Ac2PuTe3 (Immm) was studied in r2SCAN+rVV10, where its energy above the convex hull equals 0.0 meV atom⁻¹, its cohesive energy equals 4.81 eV/atom, its density of states at the Fermi energy equals 0.59 per eV per atom, its γ_bare equals 8.34 mJ/(mol K²), its ρ_calc equals 8.45 g cm⁻³ and its formation energy with SOC equals -1.614 eV/atom.

Within r²SCAN, rhombohedral CoIrTe6 (R-3) is found to have an energy above the convex hull of 96 meV atom⁻¹, a cohesive energy of 3.30 eV/atom, a density of states at the Fermi energy of 0.37 per eV per atom, a γ_bare of 7.04 mJ/(mol K²), a ρ_calc of 8.69 g cm⁻³ and a formation energy with SOC of -0.114 eV/atom.

trigonal Al3La9O2 (P-3m1) was studied in r²SCAN, where its energy above the convex hull equals 78 meV atom⁻¹, its cohesive energy equals 4.74 eV/atom, its density of states at the Fermi energy equals 0.66 per eV per atom, its γ_bare equals 21.8 mJ/(mol K²) and its ρ_calc equals 5.85 g cm⁻³.

tetragonal AgVZn2 (P4/mmm) was studied in PBEsol+DMFT, where its Sommerfeld constant equals 8.800 mJ/(mol K²).

Within r²SCAN, Ba3STe2 (P-3m1) is found to have a softest optical mode frequency at q = 0 (negative if unstable) of 54.68 cm^-1, an average linear thermal expansion coefficient at 300 K of 14.15 10⁻⁶/K, an in-plane (⊥ c) coefficient of linear thermal expansion at 300 K of 14.49 10⁻⁶/K, a linear thermal expansion coefficient parallel to the c axis at 300 K of 13.46 10⁻⁶/K, an overall Grueneisen parameter (T = 300 K) of 1.441 and a heat capacity at constant pressure (300 K) of 149.46 J/(mol K).

trigonal BiCoO6Se (P-31c) was studied in r2SCAN+U, where its vibrational entropy at 50 K equals 12.6 J/(mol K), its vibrational entropy at 100 K equals 41.4 J/(mol K), its vibrational entropy at 200 K equals 101.7 J/(mol K), its vibrational entropy at 298 K equals 158.4 J/(mol K), its vibrational entropy at 600 K equals 288.9 J/(mol K) and its vibrational entropy at 1000 K equals 396.9 J/(mol K).

tetragonal AlIrSr (P4/nmm) was studied in r²SCAN, where its energy above the convex hull equals 33 meV atom⁻¹, its cohesive energy equals 4.83 eV/atom, its density of states at the Fermi energy equals 0.36 per eV per atom, its γ_bare equals 2.55 mJ/(mol K²), its ρ_calc equals 7.51 g cm⁻³ and its formation energy with SOC equals -0.636 eV/atom.

Ni2CuZn4 (I4/mmm) was studied in r²SCAN, where its energy above the convex hull equals 55 meV atom⁻¹, its cohesive energy equals 2.87 eV/atom, its density of states at the Fermi energy equals 0.35 per eV per atom, its γ_bare equals 5.74 mJ/(mol K²) and its ρ_calc equals 8.00 g cm⁻³.

Within r²SCAN, SrSi6N8 (Imm2) is found to have a C_v(50 K) of 24 J/(mol K), a C_v(100 K) of 66 J/(mol K), a C_v(200 K) of 150 J/(mol K), a C_v(298 K) of 216 J/(mol K), a C_v(600 K) of 314 J/(mol K) and a C_v(1000 K) of 350 J/(mol K).

Hf4MnPd3 (P4/mmm) was studied in r²SCAN, where its energy above the convex hull equals 73 meV atom⁻¹, its cohesive energy equals 5.61 eV/atom, its density of states at the Fermi energy equals 0.75 per eV per atom, its γ_bare equals 14.24 mJ/(mol K²), its ρ_calc equals 12.98 g cm⁻³ and its formation energy with SOC equals -0.492 eV/atom.

Within r²SCAN, Ni5SnAs2 (Immm) is found to have an energy above the convex hull of 34 meV atom⁻¹, a cohesive energy of 4.25 eV/atom, a density of states at the Fermi energy of 0.64 per eV per atom, a γ_bare of 12.08 mJ/(mol K²), a ρ_calc of 8.70 g cm⁻³ and a formation energy with SOC of -0.220 eV/atom.

Within r2SCAN+rVV10, triclinic Au2F8Pt (P-1) is found to have a C_v(50 K) of 63 J/(mol K), a C_v(100 K) of 123 J/(mol K), a C_v(200 K) of 195 J/(mol K), a C_v(298 K) of 229 J/(mol K), a C_v(600 K) of 261 J/(mol K) and a C_v(1000 K) of 270 J/(mol K).

Within r²SCAN, trigonal IrO6SrTe (P-31c) is found to have a C_v(50 K) of 30.6 J/(mol K), a C_v(100 K) of 72.0 J/(mol K), a C_v(200 K) of 132.3 J/(mol K), a C_v(298 K) of 168.3 J/(mol K), a C_v(600 K) of 207.0 J/(mol K) and a C_v(1000 K) of 217.8 J/(mol K).

tetragonal HfIn2Nb (P4/mmm) was studied in r²SCAN, where its energy above the convex hull equals 30 meV atom⁻¹, its cohesive energy equals 4.57 eV/atom, its density of states at the Fermi energy equals 0.44 per eV per atom, its γ_bare equals 4.16 mJ/(mol K²), its ρ_calc equals 10.24 g cm⁻³ and its formation energy with SOC equals -0.173 eV/atom.

triclinic Eu2FeN3 (P-1) was studied in r²SCAN, where its energy above the convex hull equals 0.0 meV atom⁻¹, its cohesive energy equals 4.78 eV/atom, its density of states at the Fermi energy equals 0.62 per eV per atom, its γ_bare equals 8.82 mJ/(mol K²) and its ρ_calc equals 7.91 g cm⁻³.

cubic Na3O3Sb (I-43m) was studied in r²SCAN, where its C_v(50 K) equals 27.3 J/(mol K), its C_v(100 K) equals 75.6 J/(mol K), its C_v(200 K) equals 127.4 J/(mol K), its C_v(298 K) equals 148.4 J/(mol K), its C_v(600 K) equals 166.6 J/(mol K) and its C_v(1000 K) equals 171.5 J/(mol K).

Within GGA-PBEsol, diamond-cubic germanium (Ge) is found to have an average linear thermal expansion coefficient at 300 K of 6.367 10⁻⁶/K, an overall Grueneisen parameter (T = 300 K) of 0.766, a heat capacity at constant pressure (300 K) of 23.24 J/(mol K) and an entropy at 298.15 K of 32.38 J/(mol K). Measurements on it find a linear thermal expansion coefficient of 5.8 10⁻⁶/K (p-type), a Grüneisen parameter of 0.72 (at normal volume (V/V0 = 1)), a heat capacity of 22.5 J/(mol K) (historical 1886 measurement) and a standard entropy of 31.1 J/(mol K) (298.15 K, evaluated compilation).

cubic InIrRuTi (F-43m) was studied in r²SCAN, where its energy above the convex hull equals 0.0 meV atom⁻¹, its cohesive energy equals 5.75 eV/atom, its density of states at the Fermi energy equals 0.06 per eV per atom, its γ_bare equals 0.60 mJ/(mol K²), its ρ_calc equals 12.23 g cm⁻³ and its formation energy with SOC equals -0.619 eV/atom.

hexagonal O3OsRa (P6_3/mmc) was studied in r²SCAN, where its energy above the convex hull equals 41 meV atom⁻¹, its cohesive energy equals 5.50 eV/atom, its density of states at the Fermi energy equals 0.24 per eV per atom, its γ_bare equals 2.90 mJ/(mol K²), its ρ_calc equals 10.8 g cm⁻³ and its formation energy with SOC equals -1.880 eV/atom.

B2 ScMg (Pm-3m) was studied in r²SCAN, where its vibrational entropy at 50 K equals 4.6 J/(mol K), its vibrational entropy at 100 K equals 18.4 J/(mol K), its vibrational entropy at 200 K equals 44.0 J/(mol K), its vibrational entropy at 298 K equals 61.8 J/(mol K), its vibrational entropy at 600 K equals 95.4 J/(mol K) and its vibrational entropy at 1000 K equals 120.6 J/(mol K).

Ni7Au2 (P-62m) was studied in PBEsol+DMFT, where its Sommerfeld constant equals 225.99 mJ/(mol K²).

Within a learned potential, harmonic, at constant volume, without any electrons' part, on a structure that the potential relaxed and DFT didn't, orthorhombic BaCdF4 (Cmc2_1) is found to have a harmonic vibrational heat capacity at T = 298 K using a machine-learning force field (MLFF) of 135.6 J/(mol K).

Within r²SCAN, rhombohedral GaO6ScZn3 (R3m) is found to have a C_v(50 K) of 30 J/(mol K), a C_v(100 K) of 85 J/(mol K), a C_v(200 K) of 168 J/(mol K), a C_v(298 K) of 213 J/(mol K), a C_v(600 K) of 256 J/(mol K) and a C_v(1000 K) of 267 J/(mol K).

Within PBEsol+DMFT, 1T-molybdenum disulphide (MoS2) is found to have a Sommerfeld constant of 2.994 mJ/(mol K²).

Within r²SCAN, tetragonal Cu12GaZn3 (P4/mmm) is found to have an energy above the convex hull of 4 meV atom⁻¹, a cohesive energy of 3.45 eV/atom, a density of states at the Fermi energy of 0.26 per eV per atom, a γ_bare of 9.8 mJ/(mol K²) and a ρ_calc of 8.92 g cm⁻³.

tetragonal ordered Ge0.2Si0.8C (I-4) was studied in GGA-PBEsol, where its softest optical mode frequency at q = 0 (negative if unstable) equals 276.9 cm^-1, its direction-averaged optical dielectric constant equals 7.286, its average linear thermal expansion coefficient at 300 K equals 2.542 10⁻⁶/K, its overall Grueneisen parameter (T = 300 K) equals 0.736, its heat capacity at constant pressure (300 K) equals 28.48 J/(mol K) and its entropy at 298.15 K equals 19.230 J/(mol K).

Within r2SCAN+rVV10, Sb-Te-Ge glass (35 at.% Te and 23 at.% Ge, balance Sb) (remark: a learned potential made the glass) is found to have a S_vib at T = 300 K of 5.64 k_B per atom and a vibrational zero-point energy of 19.9 meV atom⁻¹.

Within r2SCAN+U, triclinic Lu2O7V2 (P1) is found to have a C_v(50 K) of 37 J/(mol K), a C_v(100 K) of 92 J/(mol K), a C_v(200 K) of 169 J/(mol K), a C_v(298 K) of 210 J/(mol K), a C_v(600 K) of 254 J/(mol K) and a C_v(1000 K) of 266 J/(mol K).

Within PBEsol+DMFT, rhombohedral Hf3MoN3 (R3m) (at a pressure of 6 GPa) is found to have a Sommerfeld constant of 12.754 mJ/(mol K²).

Within r²SCAN, orthorhombic B3NiTa2 (Fmmm) is found to have an energy above the convex hull of 71 meV atom⁻¹, a cohesive energy of 7.20 eV/atom, a density of states at the Fermi energy of 0.15 per eV per atom, a γ_bare of 2.16 mJ/(mol K²), a ρ_calc of 12.28 g cm⁻³ and a formation energy with SOC of -0.670 eV/atom.

Within PBEsol+DMFT, NbPt2 (I4/mmm) is found to have a Sommerfeld constant of 3.828 mJ/(mol K²).

tetragonal FMnSbSr (P4/nmm) was studied in r²SCAN, where its C_v(50 K) equals 32.4 J/(mol K), its C_v(100 K) equals 66.4 J/(mol K), its C_v(200 K) equals 88.8 J/(mol K), its C_v(298 K) equals 94.4 J/(mol K), its C_v(600 K) equals 98.4 J/(mol K) and its C_v(1000 K) equals 99.2 J/(mol K).